Computed values

r²SCAN predicts that CsMg2RhTa3O11(OH) (space group P-1) has a shear modulus of elasticity of 33 GPa and an E of 90 GPa.

r²SCAN gives LaCu3P2 (space group P-3m1) an average volume per atom of 16.0 Å³ per atom.

HSE06 gives YAuPb (space group F-43m) a calculated band gap of 0.00 eV.

r²SCAN predicts that cadmium diphosphide (space group Pna21) has an average volume per atom of 23.4 Å³ per atom. When it is measured, the volume is 23.07 Å³/atom (diffraction).